Simulation summary

compound & space group & case & observed & method & result \\
\hline
rutile MgF2 & - & -1% uniaxial strain along [001] & unstrained MgF2 (P42/mnm): volume = 10.73 Å³/atom (diffraction) & DFT (PBEsol) & volume 11.0 Å³/atom \\
orthorhombic Ta3BeN & Cmcm & - & - & r2SCAN meta-GGA & density 14.31 g/cm³; energy above competing phases -63 meV/atom; cohesive energy 7.26 eV/atom; states at Fermi level 0.22 per eV per atom \\
orthorhombic LaYAl2O6 & Pmc2_1 & - & - & DD-r²SCANH with spin-orbit coupling & computed band gap 6.75 eV \\
TlYTe2 & R-3m & - & - & r²SCAN+rVV10 & computed band gap 0.77 eV \\
Li5AgAs2 & R3m & - & - & HSE06 hybrid DFT & computed least direct gap 1.36 eV \\
LiSc2Os & Fm-3m & - & - & PBEsol with the coupling to phonons & Sommerfeld coefficient γ 9.17 mJ/(mol K²) \\
hexagonal IrCu & P-6m2 & - & - & DFT (PBEsol) & lowest optical phonon at the zone centre (negative if imaginary) 106.9 cm⁻¹; resistivity from phonons at 300 K (in the basal plane) 17.18 μΩ cm; resistivity from phonons at 300 K (along c) 29.78 μΩ cm; electron-phonon coupling constant λ 0.483; electrons' mean free path at 300 K 3.719 nm \\
tetragonal Sr3BN3 & P4/mmm & - & - & r2SCAN meta-GGA & volume 17.5 Å³/atom \\
cubic ordered Cs0.75K0.25I & Pm-3m & - & - & DFT (PBE) & mean electron mass 0.37 m_e \\
rhombohedral CsBiS2 & R-3m & - & - & DFT (PBE) & volume 31.3 Å³/atom \\
hexagonal LuMo3B8 & P6/mmm & - & - & r2SCAN meta-GGA & shear modulus 189 GPa; Young's modulus 461 GPa \\
hexagonal NbSeBr & P6_3mc & - & - & optB86b-vdW & density 6.27 g/cm³; energy above competing phases 17 meV/atom \\
cubic LaZn & Pm-3m & - & - & DFT-LDA & density of states within about 0.2 eV of the Fermi level 0.975 states/eV per atom; mean Fermi velocity 4.531 10⁵ m/s \\
monoclinic ordered MoS0.5Se1.5 & Cm & two-dimensional structure, 2 layers & - & optB88-vdW & cleavage energy 0.46 J/m2 \\
rhombohedral YMnPO & R-3m & - & - & r2SCAN meta-GGA & energy of formation -2.16 eV/atom \\
hexagonal Cs3KHBr5 & P-62m & - & - & r²SCAN+rVV10 & density 4.04 g/cm³; energy above competing phases -4 meV/atom; cohesive energy 3.00 eV/atom \\
tetragonal NiRhAl2 & P4/mmm & - & - & MACE-MPA-0 (machine-learned potential) & lowest optical phonon at the zone centre (negative if imaginary) 138.4 cm⁻¹ \\
hexagonal AgIn & P-6m2 & - & - & DFT (PBEsol) & volume 19.9 Å³/atom \\
bcc Fe & Im-3m & (001) facet, 8.5 Å film & Fe (Im-3m): mean surface energy = 1.95 J/m² (in ultra high vacuum or helium) & EAM (force field) & surface energy 1.79 J/m2 \\
orthorhombic HfO(ClO2)2 & C222_1 & - & - & HSE06, on the structure from r²SCAN, of the electrons alone, at long wavelengths & birefringence in HSE06 0.299; refractive index in HSE06 1.688 \\
K2WO4 & Fd-3m & temperature: 300 & - & Boltzmann equation in PET-MAD, on a structure that the potential relaxed and DFT didn't & share of the lattice thermal conductivity that is tunnelling between modes at 300 K by the Boltzmann equation in a learned potential 17 %; share of the heat-carrying phonons' scattering that is by four-phonon collisions at 300 K by the Boltzmann equation in a learned potential 14 %; free path beyond which half of the heat is carried at 300 K by the Boltzmann equation in a learned potential 9.1 nm \\
monoclinic AlNbN2Br2 & Pm & two-dimensional structure, 1 layer & - & PET-OMAD-S+D3(BJ) (machine-learned potential) & cleavage energy 0.54 J/m2 \\
rock salt HfN & - & -1.2% biaxial strain in the (110) plane & unstrained HfN (Fm-3m): volume = 11.53 Å³/atom (diffraction) & DFT (PBEsol) & volume 11.2 Å³/atom \\
monoclinic K2Mn3S4 & C2/m & - & K2Mn3S4 (orthorhombic): density = 2.83 g/cm³ (single crystal, X-ray) & r2SCAN meta-GGA & density 2.94 g/cm³; energy above competing phases 32 meV/atom; cohesive energy 3.85 eV/atom \\
tetragonal Cu3Te2 & P4mm & - & - & r2SCAN meta-GGA & volume 19.6 Å³/atom \\
Mo3AlC2 MAX phase & - & - & - & DFT (PBEsol) & volume 12.2 Å³/atom \\
trigonal UZrPN2 & P3m1 & - & - & r2SCAN meta-GGA & density 8.33 g/cm³; energy above competing phases 13 meV/atom; cohesive energy 6.42 eV/atom; states at Fermi level 0.18 per eV per atom \\
orthorhombic CsLuI2Cl2 & Cmcm & - & - & r²SCAN+rVV10 & density 3.94 g/cm³; cohesive energy 3.78 eV/atom \\
HfSiC2 & P-4m2 & -3% uniaxial strain along [100] & - & SCAN & computed band gap 0.00 eV \\
tetragonal ordered Sc0.5In0.5N & P-4m2 & +0.5% biaxial strain in the (001) plane & - & optB88-vdW & computed band gap 1.32 eV \\
tetragonal Ca2ZnN2 & I4/mmm & at 8 GPa & - & DFT (PBEsol) & lowest optical phonon at the zone centre (negative if imaginary) 161.1 cm⁻¹; mean lattice thermal conductivity at 300 K 19.13 W/(m K); lattice thermal conductivity across the c axis at 300 K 17.41 W/(m K); lattice thermal conductivity along the c axis at 300 K 22.58 W/(m K); mean lattice thermal conductivity at 300 K with a single isotope of each element 20.73 W/(m K) \\
elpasolite Cs2LiYCl6 & Fm-3m & - & - & r²SCAN+rVV10 & lowest optical vibration at Γ 53 cm⁻¹; highest vibration at Γ, with the longitudinal shift 306 cm⁻¹ \\